{"compound": "ordered W0.5Mo0.5O3", "space_group": "#38", "method": "r²SCAN", "m_h* along c [m_e]": 1.7, "effective hole mass parallel to a [m_e]": 1.7, "effective hole mass parallel to b [m_e]": 1.8}
{"compound": "alpha-MoTe2", "system": "uniaxial [11-20] strain of +1%, laterally clamped", "method": "HSE06", "calculated band gap [eV]": 1.19, "measured": "unstrained MoTe2 (2H hexagonal, P63/mmc): band gap 0.83 eV"}
{"compound": "ZrMo3S7Cl", "space_group": "#1", "system": "distant pair", "method": "r²SCAN", "mean density of states in a window of roughly ±0.4 eV centred on E_F [states/eV per atom]": 0.336}
{"compound": "Na3In3SnO8", "space_group": "#166", "method": "r²SCAN", "calculated band gap [eV]": 2.85}
{"compound": "HfTaMoIr", "space_group": "F-43m", "method": "r²SCAN", "average QTAIM atomic volume of Hf [Å3]": 12.4, "average QTAIM atomic volume of Ta [Å3]": 14.3, "average QTAIM atomic volume of Mo [Å3]": 17.8, "average QTAIM atomic volume of Ir [Å3]": 22.7}
{"compound": "ordered Mg0.4Zn0.6Se0.6Te0.4", "space_group": "#8", "method": "GGA-PBEsol", "formation energy [eV atom⁻¹]": -0.73}
{"compound": "CuGa2AsSe2", "space_group": "#119", "system": "at a temperature of 300 K", "method": "r²SCAN", "third-order force as a percentage of the second-order force for classical thermal displacements": 19, "percent 4-phonon contribution to τ⁻¹ of heat-carrying phonons": 13, "percentage contribution of tunneling to thermal conductivity": 1}
{"compound": "ordered Ga0.5In0.5P0.5As0.5", "space_group": "#25", "system": "at 1 GPa", "method": "B1WC", "calculated band gap [eV]": 1.19}
{"compound": "Ba2CuO2Cl", "space_group": "R-3m", "method": "r²SCAN", "Fröhlich α (electrons)": 3.91, "polaron binding energy E_pol (electron) [meV]": 134, "effective mass of the electron polaron [m_e]": 3.4, "mean LO phonon frequency ω_LO [meV]": 32}
{"compound": "Rb2Ag2ZrSeS3", "space_group": "#1", "method": "r²SCAN+SOC", "magnitude of the valence-band spin splitting [meV]": 16, "k-linear spin-splitting coefficient of the valence band [eV Å]": 0.07, "spin-splitting energy ΔE (CB) [meV]": 0.00}
{"compound": "ordered LiSrAs0.5P0.5", "space_group": "#187", "method": "r²SCAN", "average QTAIM atomic volume of Li [Å3]": 3.9, "average QTAIM atomic volume of Sr [Å3]": 20.3, "average QTAIM atomic volume of As [Å3]": 45.8, "average QTAIM atomic volume of P [Å3]": 43.9}
{"compound": "Pt2In3", "space_group": "#164", "method": "r²SCAN", "critical temperature T_c (Coulomb pseudopotential μ* = 0.10) [K]": 0.00, "critical temperature T_c (Coulomb pseudopotential μ* = 0.16) [K]": 0.00}
{"compound": "Cs2NaAuBr6", "space_group": "I4/mmm", "method": "r²SCAN+rVV10", "energy above the convex hull [meV/atom]": 50, "cohesive energy E_c [eV atom⁻¹]": 2.80, "crystallographic density D_x [g/cm3]": 4.71, "ΔE_f with SOC [eV atom⁻¹]": -1.256}
{"compound": "PdMn", "space_group": "#123", "method": "GGA-PBEsol", "K_0 [GPa]": 153}
{"compound": "La2Co3CuAs4", "space_group": "#115", "method": "r²SCAN", "La 5d partial density of states at the Fermi level per eV per La atom": 0.24, "La 4f partial density of states at the Fermi level per eV per La atom": 0.077, "Co 3d partial density of states at the Fermi level per eV per Co atom": 0.52, "Cu 3d partial density of states at the Fermi level per eV per Cu atom": 0.062, "As 4s partial density of states at the Fermi level per eV per As atom": 0.020, "As 4p partial density of states at the Fermi level per eV per As atom": 0.18}
{"compound": "Li13In3", "space_group": "#227", "method": "r²SCAN", "shortest Li–Li distance [angstrom]": 2.74, "Li–In nearest-neighbor distance [angstrom]": 2.88}